Simulation summary

When Lu₃Sc₄MgIr₈ (#221) is calculated with r²SCAN, harmonic, the ratio of upper to lower edge energy of the lowest-energy phonon gap with the r2SCAN meta-GGA (taken as 1 if gapless) is 1.25, the r2SCAN-calculated energy of zero-point motion is 29.6 meV per atom and the r2SCAN vibrational entropy at 298 K is 555 J/(mol K).

We ran r²SCAN on La₂Y₃Sn₂ (#12) and found that its formation energy relative to the convex hull is 45 meV per atom, its cohesive energy E_c is 4.44 eV per atom, its DOS at the Fermi level is 0.54 per eV per atom, its bare Sommerfeld coefficient is 8.82 mJ/(mol K²), its density is 5.58 g/cm^3 and its formation energy with SOC is -0.619 eV per atom.

We ran r²SCAN on HfCoAl5 (P4/mmm) and found that its formation energy relative to the convex hull is 0.0 meV per atom, its cohesive energy E_c is 4.59 eV per atom, its DOS at the Fermi level is 0.29 per eV per atom, its bare Sommerfeld coefficient is 4.83 mJ/(mol K²), its density is 5.61 g/cm^3 and its formation energy with SOC is -0.438 eV per atom.

We ran r²SCAN on SrWO₂N (#1) and found that its formation energy relative to the convex hull is 12 meV per atom, its cohesive energy E_c is 6.24 eV per atom, its DOS at the Fermi level is 0.15 per eV per atom, its bare Sommerfeld coefficient is 1.80 mJ/(mol K²), its density is 8.37 g/cm^3 and its formation energy with SOC is -2.187 eV per atom.

We ran r²SCAN on B2 CoSi and found that its constant-volume heat capacity at 50 K is 4.0 J/(mol K), its constant-volume heat capacity at 100 K is 18.8 J/(mol K), its constant-volume heat capacity at 200 K is 37.0 J/(mol K), its constant-volume heat capacity at 298 K is 43.4 J/(mol K), its constant-volume heat capacity at 600 K is 48.2 J/(mol K) and its constant-volume heat capacity at 1000 K is 49.2 J/(mol K). Experiment gives CoSi (P213) a heat capacity of 43.6 J/(mol K) (298 K).

When VRhPtZn (#119) is calculated with PBEsol+DMFT, the Sommerfeld coefficient is 13.564 mJ/(mol K²).

We ran PBEsol+DMFT on HfMoZn4 (F-43m) and found that its Sommerfeld coefficient is 6.390 mJ/(mol K²).

When Mn2Pd5Pt5 (C2/m) is calculated with r²SCAN, the formation energy relative to the convex hull is 16 meV per atom, the cohesive energy E_c is 4.93 eV per atom, the DOS at the Fermi level is 0.83 per eV per atom, the bare Sommerfeld coefficient is 23.5 mJ/(mol K²), the density is 14.97 g/cm^3 and the formation energy with SOC is -0.307 eV per atom.

We ran r²SCAN on AgCoSe2 (P21/m) and found that its formation energy relative to the convex hull is 14 meV per atom, its cohesive energy E_c is 3.41 eV per atom, its DOS at the Fermi level is 0.04 per eV per atom, its bare Sommerfeld coefficient is 0.36 mJ/(mol K²) and its density is 6.71 g/cm^3.

We ran PBEsol+DMFT on BaCo₂As₂ (#69) and found that its Sommerfeld coefficient is 21.325 mJ/(mol K²). In the lab, BaCo2As2 (I4/mmm) shows a Sommerfeld coefficient of 44.4 mJ/(mol K²) (below 10 K, by relaxation calorimetry, on a single crystal).

We ran PBEsol+DMFT on V₃SSe₅ (#8) (on the lattice of Mo3SSe5) and found that its Sommerfeld coefficient is 40.131 mJ/(mol K²).

We ran r²SCAN+U on NiTi2O5 (Cmcm) and found that its constant-volume heat capacity at 50 K is 13.6 J/(mol K), its constant-volume heat capacity at 100 K is 53.6 J/(mol K), its constant-volume heat capacity at 200 K is 116.0 J/(mol K), its constant-volume heat capacity at 298 K is 149.6 J/(mol K), its constant-volume heat capacity at 600 K is 184.0 J/(mol K) and its constant-volume heat capacity at 1000 K is 193.6 J/(mol K).

When V₂Mo₃Cr₂ (#12) is calculated with r²SCAN, the formation energy relative to the convex hull is 96 meV per atom, the cohesive energy E_c is 4.75 eV per atom, the DOS at the Fermi level is 0.38 per eV per atom, the bare Sommerfeld coefficient is 6.23 mJ/(mol K²) and the density is 8.28 g/cm^3.

We ran r²SCAN on Cs₃Pb₂(CO₃)₃I (#12) and found that its S_vib(50 K) is 126 J/(mol K), its S_vib(100 K) is 263 J/(mol K), its S_vib(200 K) is 445 J/(mol K), its S_vib(298 K) is 565 J/(mol K), its S_vib(600 K) is 815 J/(mol K) and its S_vib(1000 K) is 1024 J/(mol K).

We ran r²SCAN on CoAuS₂ (#194) and found that its constant-volume heat capacity at 50 K is 22.0 J/(mol K), its constant-volume heat capacity at 100 K is 42.4 J/(mol K), its constant-volume heat capacity at 200 K is 73.2 J/(mol K), its constant-volume heat capacity at 298 K is 85.6 J/(mol K), its constant-volume heat capacity at 600 K is 96.0 J/(mol K) and its constant-volume heat capacity at 1000 K is 98.4 J/(mol K).

When IrCo₃ (#44) is calculated with PBEsol+DMFT, the Sommerfeld coefficient is 49.76 mJ/(mol K²).

We ran r²SCAN on Cu₄ZnAl (#12) and found that its formation energy relative to the convex hull is 25 meV per atom, its cohesive energy E_c is 3.59 eV per atom, its DOS at the Fermi level is 0.26 per eV per atom, its bare Sommerfeld coefficient is 3.66 mJ/(mol K²) and its density is 7.85 g/cm^3.

When Y₄NiIn₃ (#123) is calculated with r²SCAN, the formation energy relative to the convex hull is 62 meV per atom, the cohesive energy E_c is 4.08 eV per atom, the DOS at the Fermi level is 0.54 per eV per atom, the bare Sommerfeld coefficient is 10.16 mJ/(mol K²) and the density is 6.40 g/cm^3.

We ran r²SCAN on Ca3PdGa3Sn2 (P-62m) and found that its formation energy relative to the convex hull is 70 meV per atom, its cohesive energy E_c is 3.45 eV per atom, its DOS at the Fermi level is 0.30 per eV per atom, its bare Sommerfeld coefficient is 6.39 mJ/(mol K²), its density is 5.48 g/cm^3 and its formation energy with SOC is -0.627 eV per atom.

When ordered Zr₂In₀.₅Al₀.₅C (#187) is calculated with r²SCAN, the formation energy relative to the convex hull is 36 meV per atom, the cohesive energy E_c is 6.28 eV per atom, the DOS at the Fermi level is 0.28 per eV per atom, the bare Sommerfeld coefficient is 2.60 mJ/(mol K²) and the density is 6.16 g/cm^3.

When NaSrAsO4 (P31c) is calculated with a learned potential, harmonic, at constant volume, on a structure that the potential relaxed and DFT didn't, the constant-volume heat capacity C_V at 298 K (MLIP, harmonic approximation) is 133.7 J/(mol K).

We ran r²SCAN on Sc6CoRh2 (Fmmm) and found that its formation energy relative to the convex hull is 45 meV per atom, its cohesive energy E_c is 4.94 eV per atom, its DOS at the Fermi level is 0.66 per eV per atom, its bare Sommerfeld coefficient is 13.95 mJ/(mol K²) and its density is 5.05 g/cm^3.

When Sc₂Ru₃Ga₂ (#12) is calculated with r²SCAN, the formation energy relative to the convex hull is 62 meV per atom, the cohesive energy E_c is 5.18 eV per atom, the DOS at the Fermi level is 0.26 per eV per atom, the bare Sommerfeld coefficient is 4.34 mJ/(mol K²) and the density is 8.09 g/cm^3.

When K₂PbO₃ (#36) is calculated with r²SCAN, the S_vib(50 K) is 22.2 J/(mol K), the S_vib(100 K) is 63.0 J/(mol K), the S_vib(200 K) is 130.8 J/(mol K), the S_vib(298 K) is 180.0 J/(mol K), the S_vib(600 K) is 277.2 J/(mol K) and the S_vib(1000 K) is 352.2 J/(mol K).